[HSE06] Li₂ZnW₂N₄ (lithium zinc tungsten nitride) (space group P3m1, trigonal): theoretical minimum vertical gap between the valence and conduction bands = 1.44 eV
[r²SCAN+rVV10] BeTe (beryllium telluride) (space group F4̄3m, cubic): volume per atom = 22.4 Å^3/atom
[r²SCAN+D4] F₃HO₂P₂ (space group P1̄, triclinic): formation energy = -2.00 eV/atom
[PBEsol] ordered AlP₀.₇₅As₀.₂₅ (space group P4̄m2, tetragonal) (remark: without LO-TO splitting): highest Γ-point phonon frequency = 457 cm^-1
[HSE06] MgGa2As2Se2S2 (space group P-3m1): theoretical minimum vertical gap between the valence and conduction bands = 0.99 eV
[r2SCAN] CaCuP (calcium copper phosphide) (space group P6₃/mmc, hexagonal): unit cell dimension a = 4.011 Å, c = 7.892 Å, theoretical density = 4.066 g/cm^3, mean nearest-neighbour (NN) spacing = 2.558 Å; vs measured: a = 4.056, c = 7.805 Å (powder XRD)
[r²SCAN+rVV10] BrCuSe₃Y₂ (space group P3m1, trigonal): theoretical density = 5.12 g/cm^3, energy above the convex hull of competing phases = 67 meV/atom, E_coh per atom = 4.88 eV/atom
[r2SCAN] OSiZr (space group P4/nmm, tetragonal): theoretical density = 5.66 g/cm^3, energy above the convex hull of competing phases = 260 meV/atom, E_coh per atom = 6.34 eV/atom, Fermi-level density of states = 0.18 per eV per atom
[r²SCAN fit to orders] VO₂ (vanadium oxide) (space group P2₁/c, monoclinic), transition: Curie: mean-field estimate of the Curie point from Jij fitted to spin-configuration energies = 226 K, Weiss constant from a fit to ordered spin states = 226 K, magnon bandwidth W from a fit to the energies of magnetic configurations = 179 meV, spin-wave stiffness D from energy mapping = 244 meV Å²; vs measured: Curie-Weiss temperature = -720 K
[r2SCAN] intermetallic Li₂YRh₂ (space group I4/mmm, tetragonal): theoretical density = 6.18 g/cm^3, energy above the convex hull of competing phases = 222 meV/atom, E_coh per atom = 3.87 eV/atom, Fermi-level density of states = 0.40 per eV per atom
[PBE] B1 BeO: relative energy vs. the wurtzite polymorph = 488.2 meV/atom
[r2SCAN] B₅CK (space group Pm, monoclinic): volume per atom = 10.0 Å^3/atom
[r²SCAN+rVV10] GeNa₂Se₃ (space group Cmc2₁, orthorhombic): net spin moment = 0.00 Bohr magnetons per atom
[r²SCAN+rVV10] Li₃TaSe₄ (lithium tantalum selenide) (space group P4̄3m, cubic): theoretical density = 3.63 g/cm^3, energy above the convex hull of competing phases = 52 meV/atom, E_coh per atom = 4.13 eV/atom
[r2SCAN] MnSi (space group P4/mmm): volume per atom = 11.1 Å^3/atom; vs measured: MnSi (P213): volume = 11.82 Å³/atom (diffraction)
[PBE+D3(BJ)] HfZrSe4 (space group P21/m), sheet, 2 layers: energy of cleavage = 0.47 J/m^2
[PET-OMAD-S (machine-learned potential)] NbRu2Al (space group Fm-3m), at 12 GPa: polycrystalline shear modulus in the Voigt-Reuss-Hill approximation = 143.4 GPa, aggregate Young's modulus Y (VRH) = 367.9 GPa, elastic constant C11 = 472.7 GPa, elastic constant C12 = 188.0 GPa, elastic constant C44 = 144.1 GPa, isotropic Poisson ratio (VRH) = 0.283
[r²SCAN+rVV10] Cs₂Po₄TaTl (space group I4̄2m, tetragonal): net spin moment = 0.00 Bohr magnetons per atom
[PBEsol] zinc-blende MgSe: theoretical density = 3.281 g/cm^3, mean nearest-neighbour (NN) spacing = 2.570 Å, unit cell dimension a = 5.935 Å, average distance from the Mg site to its 4 nearest neighbors = 2.570 Å; vs measured: MgSe (cubic): density = 4.2 g/cm³
[PBEsol] ordered Ta₀.₅Nb₀.₅C (space group P3̄m1, trigonal): lowest Γ-point phonon frequency excluding acoustic modes (imaginary reported as negative) = 81.89 cm^-1, phonon-limited in-plane resistivity ρab at room temperature = 39.30 micro-ohm cm, phonon resistivity ρph parallel to c at room temperature = 22.25 micro-ohm cm, electron-phonon coupling strength λ = 0.673, electron mean free path (EMFP) at room temperature = 3.790 nm
[PBE] KBBF (BBe₂F₂KO₃), (0001) plane strained biaxially by -1.5% (remark: doubtful): directional harmonic mean hole mass ⟨1/mh*⟩⁻¹ = 2.163 m₀
[r2SCAN] Ba2ScPuO6 (space group Fm-3m) (remark: the magnetic order is undecided): net spin moment = 0.30 Bohr magnetons per atom
[PBEsol] Li₂UO₄ (lithium uranium oxide) (space group C2/m, monoclinic), temperature: 300: PBEsol-BTE ratio of four-phonon to total scattering for heat-transporting modes at room temperature = 9 %, Λ50 (PBEsol phonon BTE, 300 K) = 40.7 nm
[r²SCAN+U] Li₂VO₃ (lithium vanadium oxide) (space group Cmcm, orthorhombic): formation energy = -2.46 eV/atom
[mBJ] GaAlO₃ (gallium aluminum oxide) (space group R32, rhombohedral), Ge-for-Ga substitution, x_Ge = 25%: M_tot per cell = 1 μ_B, highest spin magnetic moment among all atomic sites = 0.458 μ_B
[HSE06] Cu2MoO4 (space group C2/c): theoretical minimum vertical gap between the valence and conduction bands = 2.04 eV
[r²SCAN+U] FeCr3O6 (space group R-3): theoretical energy band gap = 1.88 eV
[LDA] BCLiNi (space group P4/nmm, tetragonal), in the unit cell of YNiBC: D(E) averaged from about 0.2 eV below to about 0.2 eV above EF = 0.670 states/eV per atom
[r²SCAN+U] Mn₄VO₅ (manganese vanadium oxide) (space group Immm, orthorhombic): theoretical density = 5.39 g/cm^3, energy above the convex hull of competing phases = 32 meV/atom
[PBE] antifluorite Rb₂S (space group Fm3̄m, cubic), +1.6% biaxial (001) strain at constant perpendicular cell length (remark: doubtful): directional harmonic mean hole mass ⟨1/mh*⟩⁻¹ = 3.024 m₀
[r2SCAN] B₂Lu₃N₃Ni₂ (space group I4/mmm, tetragonal): formation energy = -1.39 eV/atom
[rev-vdW-DF2] Ga₃InS₃Se (space group P3m1, trigonal): theoretical energy band gap = 0.90 eV